{"compound": "La3AlSi2", "space_group": "Pnma", "method": "r²SCAN", "remark": "metallic, and in good metals electrons carry most of the heat", "B/G ratio": 1.47, "P-wave velocity VP [km/s]": 4.37, "sound velocity vT (shear mode) [km/s]": 2.61, "vm [km/s]": 2.89, "characteristic Debye temperature Θ [K]": 286, "κph,min [W/m-K]": 0.59}
{"compound": "Ba3Sr3As4P2", "space_group": "P-62m, #189", "method": "r2SCAN and r2SCAN+rVV10", "remark": "signs depend on the cell's orientation", "electronic part of the linear electro-optic coefficient r11 [pm/V]": 1.32}
{"compound": "(010)-oriented HfV2O6 surface", "space_group": "C2/m, #12", "system": "HfV2O6 termination above HfV2O6, from the bulk band edges", "method": "r2SCAN+U", "surface ionization potential (IP) [eV]": 5.66}
{"compound": "amorphous hafnium niobium yttrium oxide (Nb/(Hf+Nb+Y) = 0.31, Y/(Hf+Nb+Y) = 0.18)", "method": "r2SCAN+rVV10", "remark": "a learned potential made the glass; this method failed its lab check; its conductivities tend to be low", "kAF (T = 300 K) [W/m-K]": 0.839, "thermal diffusivity at 300 K [mm²/s]": 0.343}
{"compound": "stannite-type Cu2HgSnTe4", "system": "Sn on the Cu site, in the growth that favours it most", "method": "r2SCAN+rVV10 with HSE06 band edges", "remark": "further charges may be stable", "formation energy for EF in the middle of the band gap [eV]": 1.34}
{"compound": "hexagonal tungsten disilicide", "system": "+1% uniaxial strain along [0001]", "observed": "unstrained WSi2 (I4/mmm): volume = 13.48 Å³/atom (diffraction)", "method": "PET-OMat-S (machine-learned potential)", "average volume per atom [A^3/atom]": 13.7}
{"compound": "VRh", "space_group": "Pmma, #51", "method": "optB88-vdW", "remark": "doubtful: it includes the strain energy of another functional's geometry", "formation energy [eV/atom]": -0.36}
{"compound": "SrCa3Pt4Ga2", "space_group": "C2", "method": "WC", "remark": "doubtful: it includes the strain energy of another functional's geometry", "excess enthalpy over a mechanical mixture of Immm Ca2Pt2Ga and Immm Sr2Pt2Ga [meV/atom]": 7.443}